Calculated properties

We ran r2SCAN+rVV10 on the barium indium arsenide BaIn2As (No. 99) and found that its energy above hull is 105 meV/atom, its cohesive energy is 3.33 eV/atom, its states at Fermi level is 0.22 per eV per atom, its unenhanced Sommerfeld coefficient is 2.04 mJ/(mol K²) and its density is 6.10 g/cm³.

We ran r²SCAN on Y2Zn12Al5 intermetallic (No. 166) and found that its energy above hull is 49 meV/atom, its cohesive energy is 2.53 eV/atom, its states at Fermi level is 0.33 per eV per atom, its unenhanced Sommerfeld coefficient is 14.8 mJ/(mol K²) and its density is 5.96 g/cm³.

We ran r2SCAN+rVV10 on C4H4CoN2O6V2 (C2/c) and found that its vibrational entropy (50 K) is 17 J/(mol K), its vibrational entropy (100 K) is 65 J/(mol K), its vibrational entropy (200 K) is 165 J/(mol K), its vibrational entropy (298 K) is 253 J/(mol K), its vibrational entropy (600 K) is 464 J/(mol K) and its vibrational entropy (1000 K) is 659 J/(mol K).

When the (001) surface plane of vanadium tungsten silicide VW2Si6 (No. 21) (slab thickness = 6.4 Å) is calculated with PBEsol+DMFT, the electronic heat capacity coefficient γ is 12.879 mJ/(mol K²).

When the platinum selenide Pt3Se2 (No. 155) is calculated with r²SCAN, the energy above hull is 242 meV/atom, the cohesive energy is 4.51 eV/atom, the states at Fermi level is 0.42 per eV per atom, the unenhanced Sommerfeld coefficient is 4.95 mJ/(mol K²), the density is 13.11 g/cm³ and the formation energy with spin-orbit coupling is -0.053 eV/atom.

When Ba8PdAu2 intermetallic (No. 12) is calculated with r²SCAN, the energy above hull is 23 meV/atom, the cohesive energy is 2.89 eV/atom, the states at Fermi level is 0.98 per eV per atom, the unenhanced Sommerfeld coefficient is 25.5 mJ/(mol K²), the density is 4.92 g/cm³ and the formation energy with spin-orbit coupling is -0.417 eV/atom.

When Ca3Zn2Al7 intermetallic (No. 166) is calculated with r²SCAN, the energy above hull is 22 meV/atom, the cohesive energy is 3.18 eV/atom, the states at Fermi level is 0.35 per eV per atom, the unenhanced Sommerfeld coefficient is 10.0 mJ/(mol K²) and the density is 3.08 g/cm³.

When the cobalt silicide Co8Si (No. 139) is calculated with PBEsol+DMFT, the electronic heat capacity coefficient γ is 132.21 mJ/(mol K²).

We ran PET-OMAD-S (machine-learned potential) on Be2PN3 (No. 36) and found that its mean linear thermal expansion coefficient at 300 K is 3.833 10⁻⁶/K, its mean Grüneisen parameter at 300 K is 0.953, its heat capacity at constant pressure at 300 K is 75.24 J/(mol K) and its entropy at 298.15 K is 40.866 J/(mol K). Experimentally, it has a linear thermal expansion coefficient of 6.5 10⁻⁶/K (323 to 1173 K, high-temperature powder X-ray diffraction under Ar).

When the cobalt gold indium antimonide CoAuInSb (No. 10) (Pm-ordered, unlike-pair fraction 67%) is calculated with PBEsol+DMFT, the electronic heat capacity coefficient γ is 7.456 mJ/(mol K²).

When the copper telluride Cu2Te3 (No. 166) is calculated with r2SCAN+rVV10, the energy above hull is 67 meV/atom, the cohesive energy is 3.14 eV/atom, the states at Fermi level is 0.55 per eV per atom, the unenhanced Sommerfeld coefficient is 6.45 mJ/(mol K²), the density is 7.66 g/cm³ and the formation energy with spin-orbit coupling is 0.012 eV/atom.

We ran PBEsol+DMFT on CoNi5 intermetallic (No. 123) and found that its electronic heat capacity coefficient γ is 127.80 mJ/(mol K²).

When Sc4AsTe2Se (No. 10) is calculated with r²SCAN, the energy above hull is 40 meV/atom, the cohesive energy is 4.80 eV/atom, the states at Fermi level is 0.49 per eV per atom, the unenhanced Sommerfeld coefficient is 9.20 mJ/(mol K²), the density is 5.34 g/cm³ and the formation energy with spin-orbit coupling is -1.534 eV/atom.

When Mg(BF4)2 (C2/m) is calculated with a learned potential, harmonic, on a structure that the potential relaxed and DFT didn't, the ratio of the lowest phonon gap's upper edge to its lower (1 if there is no gap) by a learned potential is 1.57, the zero-point energy by a learned potential is 86.3 meV per atom and the vibrational entropy at 298 K by a learned potential is 220 J/(mol K).

When TaPtAl intermetallic (No. 216) is calculated with r²SCAN, the isochoric heat capacity (50 K) is 16.8 J/(mol K), the isochoric heat capacity (100 K) is 41.4 J/(mol K), the isochoric heat capacity (200 K) is 62.4 J/(mol K), the isochoric heat capacity (298 K) is 68.7 J/(mol K), the isochoric heat capacity (600 K) is 73.2 J/(mol K) and the isochoric heat capacity (1000 K) is 74.1 J/(mol K).

We ran r²SCAN on γ-MoC and found that its vibrational entropy (50 K) is 0.4 J/(mol K), its vibrational entropy (100 K) is 3.4 J/(mol K), its vibrational entropy (200 K) is 14.8 J/(mol K), its vibrational entropy (298 K) is 26.6 J/(mol K), its vibrational entropy (600 K) is 55.0 J/(mol K) and its vibrational entropy (1000 K) is 79.0 J/(mol K). Measurements on MoC (phase not stated) find a standard entropy of 36.7 J/(mol K) (298.15 K).

We ran r2SCAN+rVV10 on the rubidium palladium telluride Rb2PdTe2 (No. 71) and found that its vibrational entropy (50 K) is 51.0 J/(mol K), its vibrational entropy (100 K) is 114.0 J/(mol K), its vibrational entropy (200 K) is 192.5 J/(mol K), its vibrational entropy (298 K) is 240.5 J/(mol K), its vibrational entropy (600 K) is 326.5 J/(mol K) and its vibrational entropy (1000 K) is 390.0 J/(mol K).

We ran r²SCAN on CaPtO3 (Pnma) and found that its isochoric heat capacity (50 K) is 13.5 J/(mol K), its isochoric heat capacity (100 K) is 40.0 J/(mol K), its isochoric heat capacity (200 K) is 77.0 J/(mol K), its isochoric heat capacity (298 K) is 96.5 J/(mol K), its isochoric heat capacity (600 K) is 116.0 J/(mol K) and its isochoric heat capacity (1000 K) is 121.5 J/(mol K).

When Sc2Co3Al intermetallic (No. 166) is calculated with r²SCAN, the energy above hull is 13 meV/atom, the cohesive energy is 4.67 eV/atom, the states at Fermi level is 0.59 per eV per atom, the unenhanced Sommerfeld coefficient is 8.40 mJ/(mol K²) and the density is 5.55 g/cm³.

When the ytterbium palladium hydride YbPdH3 (No. 221) is calculated with r²SCAN, the vibrational entropy (50 K) is 15.5 J/(mol K), the vibrational entropy (100 K) is 40.0 J/(mol K), the vibrational entropy (200 K) is 75.5 J/(mol K), the vibrational entropy (298 K) is 102.5 J/(mol K), the vibrational entropy (600 K) is 166.5 J/(mol K) and the vibrational entropy (1000 K) is 223.0 J/(mol K).

We ran a learned potential, harmonic, at constant volume, without any electrons' part, on a structure that the potential relaxed and DFT didn't on the lithium zirconium sulfide LiZr2S3 (No. 144) and found that its harmonic heat capacity at 298 K by a learned potential is 130.8 J/(mol K).

When ScRhZn11 intermetallic (No. 12) is calculated with r²SCAN, the energy above hull is 43 meV/atom, the cohesive energy is 2.22 eV/atom, the states at Fermi level is 0.34 per eV per atom, the unenhanced Sommerfeld coefficient is 10.3 mJ/(mol K²) and the density is 7.50 g/cm³.

We ran r2SCAN+U on the samarium molybdenum oxide Sm2Mo2O7 (No. 88) and found that its vibrational entropy (50 K) is 19 J/(mol K), its vibrational entropy (100 K) is 60 J/(mol K), its vibrational entropy (200 K) is 153 J/(mol K), its vibrational entropy (298 K) is 231 J/(mol K), its vibrational entropy (600 K) is 398 J/(mol K) and its vibrational entropy (1000 K) is 532 J/(mol K).

We ran r²SCAN on NH4ZnBP2O8 (No. 2) and found that its isochoric heat capacity (50 K) is 36 J/(mol K), its isochoric heat capacity (100 K) is 87 J/(mol K), its isochoric heat capacity (200 K) is 167 J/(mol K), its isochoric heat capacity (298 K) is 221 J/(mol K), its isochoric heat capacity (600 K) is 313 J/(mol K) and its isochoric heat capacity (1000 K) is 362 J/(mol K).